First-principles data

Task: estimate the r2SCAN+U+rVV10 result for dichromium pentoxide (No. 59) (temp. 300 K).
Answer: phonon thermal conductivity 5.9 W m⁻¹ K⁻¹, lattice thermal conductivity κ_l in the absence of isotopic disorder 6.0 W m⁻¹ K⁻¹, κ_L at 100 nm grain size 4.4 W m⁻¹ K⁻¹, phononic thermal diffusivity 2.6 mm²/s, constant-volume heat capacity 2.28 MJ/(m³ K) and C_v-weighted anharmonic phonon linewidth as % of frequency 1.9

Task: estimate the r2SCAN meta-GGA result for La2Ta2O7F2 (No. 12) (temp. 300 K).
Answer: κ_L along a 4.1 W m⁻¹ K⁻¹, phonon thermal conductivity along b 9.6 W m⁻¹ K⁻¹ and lattice thermal conductivity κ_l in the c direction 4.3 W m⁻¹ K⁻¹

Task: estimate the r2SCAN+rVV10 result for MnOSe (No. 62) (temp. 600 K).
Answer: phonon thermal conductivity 14 W m⁻¹ K⁻¹, lattice thermal conductivity κ_l in the absence of isotopic disorder 14 W m⁻¹ K⁻¹, κ_L at 100 nm grain size 8.5 W m⁻¹ K⁻¹, phononic thermal diffusivity 5.4 mm²/s, constant-volume heat capacity 2.53 MJ/(m³ K) and C_v-weighted anharmonic phonon linewidth as % of frequency 1.9

Q: What does r2SCAN+rVV10 give for Ba2MgSb2 (No. 72) (temp. 300 K)?
A: The phonon thermal conductivity is 1.5 W m⁻¹ K⁻¹, the lattice thermal conductivity κ_l in the absence of isotopic disorder is 1.5 W m⁻¹ K⁻¹, the κ_L at 100 nm grain size is 1.1 W m⁻¹ K⁻¹, the phononic thermal diffusivity is 1.4 mm²/s, the constant-volume heat capacity is 1.07 MJ/(m³ K) and the C_v-weighted anharmonic phonon linewidth as % of frequency is 1.8.

Measurements on CrSi2 (P6222) find a thermal conductivity of 10.5 W/(m K) (single crystal, in the basal plane, 300 K, less the electrons' part) and a thermal conductivity of 14.5 W/(m K) (single crystal, along c, 300 K, less the electrons' part).
Q: What does r2SCAN meta-GGA give for chromium disilicide (No. 70) (temp. 300 K)?
A: The κ_L along a is 28 W m⁻¹ K⁻¹, the phonon thermal conductivity along b is 23 W m⁻¹ K⁻¹ and the lattice thermal conductivity κ_l in the c direction is 30 W m⁻¹ K⁻¹.

Q: What does r2SCAN+rVV10 give for RbLaS2 (R-3m) (at 600 K)?
A: The κ_L along a is 1.9 W m⁻¹ K⁻¹, the phonon thermal conductivity along b is 1.9 W m⁻¹ K⁻¹ and the lattice thermal conductivity κ_l in the c direction is 1.1 W m⁻¹ K⁻¹.

Q: What does r2SCAN+rVV10 give for gold(I) fluoride (No. 62) (temp. 300 K)?
A: The phonon thermal conductivity is 9.7 W m⁻¹ K⁻¹, the lattice thermal conductivity κ_l in the absence of isotopic disorder is 9.7 W m⁻¹ K⁻¹, the κ_L at 100 nm grain size is 7.4 W m⁻¹ K⁻¹, the phononic thermal diffusivity is 3.8 mm²/s, the constant-volume heat capacity is 2.56 MJ/(m³ K) and the C_v-weighted anharmonic phonon linewidth as % of frequency is 1.7.

Task: estimate the r2SCAN meta-GGA result for HfZrRh2Sb2 (No. 160) (temp. 600 K).
Answer: κ_L along a 6.9 W m⁻¹ K⁻¹, phonon thermal conductivity along b 6.9 W m⁻¹ K⁻¹ and lattice thermal conductivity κ_l in the c direction 6.4 W m⁻¹ K⁻¹

Task: estimate the r2SCAN meta-GGA result for RbPdF3 (No. 221) (temp. 300 K).
Answer: phonon thermal conductivity 2.0 W m⁻¹ K⁻¹, lattice thermal conductivity κ_l in the absence of isotopic disorder 2.0 W m⁻¹ K⁻¹, κ_L at 100 nm grain size 1.8 W m⁻¹ K⁻¹, phononic thermal diffusivity 0.82 mm²/s, constant-volume heat capacity 2.38 MJ/(m³ K) and C_v-weighted anharmonic phonon linewidth as % of frequency 6.6

Task: estimate the r2SCAN meta-GGA result for CaBi2SnO8 (No. 65) (temp. 300 K).
Answer: phonon thermal conductivity 12 W m⁻¹ K⁻¹, lattice thermal conductivity κ_l in the absence of isotopic disorder 12 W m⁻¹ K⁻¹, κ_L at 100 nm grain size 7.0 W m⁻¹ K⁻¹, phononic thermal diffusivity 4.9 mm²/s, constant-volume heat capacity 2.41 MJ/(m³ K) and C_v-weighted anharmonic phonon linewidth as % of frequency 1.6

Q: What does r2SCAN+rVV10 give for Ag2ZnSnTeS3 (No. 8) (temp. 300 K)?
A: The phonon thermal conductivity is 0.76 W m⁻¹ K⁻¹, the lattice thermal conductivity κ_l in the absence of isotopic disorder is 0.77 W m⁻¹ K⁻¹, the κ_L at 100 nm grain size is 0.66 W m⁻¹ K⁻¹, the phononic thermal diffusivity is 0.48 mm²/s, the constant-volume heat capacity is 1.59 MJ/(m³ K) and the C_v-weighted anharmonic phonon linewidth as % of frequency is 5.7.

Task: estimate the r2SCAN+rVV10 result for Ag2BeSiTe4 (No. 82) (temp. 300 K).
Answer: phonon thermal conductivity 1.5 W m⁻¹ K⁻¹, lattice thermal conductivity κ_l in the absence of isotopic disorder 1.5 W m⁻¹ K⁻¹, κ_L at 100 nm grain size 0.99 W m⁻¹ K⁻¹, phononic thermal diffusivity 1.1 mm²/s, constant-volume heat capacity 1.39 MJ/(m³ K) and C_v-weighted anharmonic phonon linewidth as % of frequency 2.7

Task: estimate the r2SCAN+rVV10 result for La3AlS6 (No. 36) (temp. 600 K).
Answer: κ_L along a 1.7 W m⁻¹ K⁻¹, phonon thermal conductivity along b 1.5 W m⁻¹ K⁻¹ and lattice thermal conductivity κ_l in the c direction 2.0 W m⁻¹ K⁻¹

Task: estimate the r2SCAN+rVV10 result for EuAl2Se4 (No. 66) (temp. 300 K).
Answer: phonon thermal conductivity 2.4 W m⁻¹ K⁻¹, lattice thermal conductivity κ_l in the absence of isotopic disorder 2.5 W m⁻¹ K⁻¹, κ_L at 100 nm grain size 1.8 W m⁻¹ K⁻¹, phononic thermal diffusivity 1.6 mm²/s, constant-volume heat capacity 1.47 MJ/(m³ K) and C_v-weighted anharmonic phonon linewidth as % of frequency 1.4

Q: What does r2SCAN+rVV10 give for BaSrSiS4 (No. 11) (temp. 300 K)?
A: The phonon thermal conductivity is 0.69 W m⁻¹ K⁻¹, the lattice thermal conductivity κ_l in the absence of isotopic disorder is 0.71 W m⁻¹ K⁻¹, the κ_L at 100 nm grain size is 0.60 W m⁻¹ K⁻¹, the phononic thermal diffusivity is 0.48 mm²/s, the constant-volume heat capacity is 1.45 MJ/(m³ K) and the C_v-weighted anharmonic phonon linewidth as % of frequency is 7.1.

Q: What does r2SCAN meta-GGA give for La2SnS5 (No. 55) (temp. 300 K)?
A: The κ_L along a is 1.5 W m⁻¹ K⁻¹, the phonon thermal conductivity along b is 1.7 W m⁻¹ K⁻¹ and the lattice thermal conductivity κ_l in the c direction is 3.4 W m⁻¹ K⁻¹.